Computed values

With PBEsol, we obtain for HfZrCu intermetallic [P4/mmm] a formation energy per atom of -0.15 eV per atom.

Calculations on CoSbS3 [Pnma] with r2SCAN shifted to the HSE06 gap yield a refractive index at 589 nm for light polarized along a of 4.76, a n (E ∥ b, λ = 589 nm) of 5.07 and a refractive index at 589 nm for light polarized along c of 5.36.

Calculations on Ba6Sr20MgO26 [I4mm] with r2SCAN yield a ρ_calc of 5.13 g cm⁻³, an energy relative to competing phases of 68 meV/atom and a cohesive energy (E_coh) of 5.15 eV per atom.

With r2SCAN+rVV10, we obtain for Ccce AuSn4(110) on Fm-3m PtSn2(110) an ideal work of separation (W_sep) of 1.13 J/m², a shortest interfacial contact distance of 2.66 angstrom and a contact potential difference of -0.34 eV.

Calculations on CdEuGeS4 [Ama2] with rVV10 (remark: in its own antiferromagnetic order) yield a magnetic moment per atom of 0.00 μ_B/atom.

With r2SCAN + SOC, we obtain for Sr3PN [Pm-3m] (remark: The undoped crystal's own electrons and holes change the coefficient by 10 μV/K or more up to 10¹⁸ per cm³ at 900 K, and the second set's often at heavier doping and lower temperature too. Those values hang on the gap, and on giving electrons and holes the same relaxation time. r2SCAN usually makes a gap too narrow. HSE06 gives these bands a gap of 1.29 eV) an undoped electrical conductivity over relaxation time at 600 K of 0.0028 ×10¹⁸ per Ω m s and an undoped electrical conductivity over relaxation time at 900 K of 0.068 ×10¹⁸ per Ω m s.

With r2SCAN+rVV10, we obtain for Sn5BF13 [P2_1/c] a calculated band gap of 4.21 eV.

Calculations on La2Cu2O5 [C2/m] with r2SCAN shifted to the HSE06 gap yield a refractive index at 589 nm at 52° to the c axis of 2.00, a refractive index at 589 nm in a direction 32° from the a axis of 2.32 and a n (E ∥ b, λ = 589 nm) of 3.12.

With r2SCAN, we obtain for the barium yttrium iron oxide Ba2YFe3O8 [P4/mmm] a density of states within about 0.4 eV of the Fermi energy of 0.190 states/eV per atom, a spin polarization around the Fermi energy of -57.83 % and a maximum local spin moment of 4.040 μB. In the lab, it shows an ordered moment of 3.49 μB (for Fe, 295 K, neutron powder diffraction).

With rev-vdW-DF2, we obtain for MoWSSe2Te [P3m1] (biaxially strained by +2% in the (0001) plane, cell otherwise fixed) an E_strain of 10.66 meV/atom and an average in-plane stress (tensile positive) of 3.961 GPa.

With r2SCAN+rVV10, we obtain for C30H22N2 [P-1] an electron effective mass in a direction tilted 14 degrees from the c axis of 2.5 mₑ, an effective electron mass at 26° to the a direction of 16 mₑ and an electron effective mass at 20° from the normal to the ac plane of 28 mₑ.

Calculations on C on Hf's site in amorphous HfO2 with HSE06 (remark: this method failed its lab check; a learned potential made the glass; the carrier often lies away from the defect) yield a standard deviation of the (+1/0) charge transition level above the VBM across sites of 0.15 eV.

With r2SCAN, we obtain for the (001) facet of CoPt2 intermetallic [I4_1/amd] a surface energy of 2.07 J/m².

With r2SCAN, we obtain for Sr3NaSbO6 (11-20) [R-3c] (top layer 2 Sr, then 2 O) a vertical relaxation of surface strontium (negative towards the centre of the slab) of -0.21 angstrom.

With HSE06, we obtain for the (110) facet of potassium cobalt oxide K6Co2O5 [P4_2/mnm] (top layer K, then K6Co2O6, from the bulk band edges) a surface electron affinity of -0.15 eV.

Calculations on V_Y× (18-fold site) in YNi2Al3 intermetallic [P6/mmm] (36-atom host supercell) with mBEEF yield a density of states within about 0.4 eV of the Fermi energy of 0.444 states/eV per atom.

With r2SCAN, we obtain for RhCu4Zn intermetallic [C2/m] a PDOS(E_F) of rhodium 4d orbitals per eV per atom of Rh of 0.74, a PDOS(E_F) of copper 3d orbitals per eV per atom of Cu of 0.13 and a PDOS(E_F) of zinc 3d orbitals per eV per atom of Zn of 0.007.

With r2SCAN+rVV10, we obtain for corundum-type Cr2O3(01-12) on hexagonal GaN(11-20) an ideal work of separation (W_sep) of 2.93 J/m², a shortest interfacial contact distance of 1.93 angstrom and a dipole potential step across the interface of -0.18 eV.

Calculations on eta-Co2Mo4C with r2SCAN yield a cobalt site moment of 1.04 μB.

With r2SCAN+rVV10, we obtain for Nb3TeCl7 [P-3m1] a niobium 4d occupation number per atom of 3.9, a VBM-referenced center of mass of the occupied Nb 4d partial DOS of -2.73 eV, a tellurium 5s occupation number per atom of 1.8, a VBM-referenced center of mass of the occupied Te 5s partial DOS of -10.55 eV, a tellurium 5p occupation number per atom of 4.0 and a VBM-referenced center of mass of the occupied Te 5p partial DOS of -2.00 eV.

Calculations on the rubidium scandium telluride RbScTe2 [P6_3/mmc] (biaxially strained by +1.6% in the (0001) plane, cell otherwise fixed) with LDA yield an E_strain of 3.363 meV/atom and an average in-plane stress (tensile positive) of 1.263 GPa.

Calculations on Cd2OS (110) [I-42d] (top layer Cd, then OS, from the bulk band edges) with HSE06 yield a surface electron affinity of 5.12 eV.

With r2SCAN, we obtain for the (100) surface of Sr2ZnGe2OS6 [P-421m] (ending in S over Sr, from the bulk band edges) a surface electron affinity of 4.19 eV.

With r2SCAN+rVV10, we obtain for C26H22Bi2Br6S4 (01-1) [P-1] (top layer H, then H and Br, from the bulk band edges) a surface electron affinity of 3.08 eV.